DFT results

[r2SCAN+rVV10] cubic BaSi₂Se₅ (space group Fd3̄m): volume = 28.7 Å^3/atom
[GFN1-xTB (tight binding)] InGaN2 (space group P3m1), +2.4% biaxial strain in the (0001) plane: volume = 15.5 Å^3/atom
[r²SCAN] tetragonal Na₂CaHfH₈ (space group I4̄): volume = 11.8 Å^3/atom
[r2SCAN+U] monoclinic KSr₂CoO₄ (space group C2/c): volume = 16.3 Å^3/atom
[GGA-PBEsol] cubic MgNi₂Sn (space group Fm3̄m): volume = 14.1 Å^3/atom; vs lab value: volume 14.17 Å³/atom (diffraction)
[PET-MAD-S 1.6 (machine-learned potential)] 2H-Si: volume = 20.2 Å^3/atom; vs lab value: Si (Fd-3m): volume 20.02 Å³/atom (diffraction)
[GGA-PBEsol] rhombohedral RbYS₂ (space group R3̄m), (0001) biaxial strain, ε = -0.8%: volume = 26.1 Å^3/atom; vs lab value: unstrained RbYS2 (R-3m): volume 26.95 Å³/atom (302 K, diffraction)
[GGA-PBE] rock salt ScN (space group Fm3̄m), uniaxial [001] strain of +1%: volume = 11.5 Å^3/atom; vs lab value: unstrained ScN (Fm-3m): volume 11.39 Å³/atom (diffraction)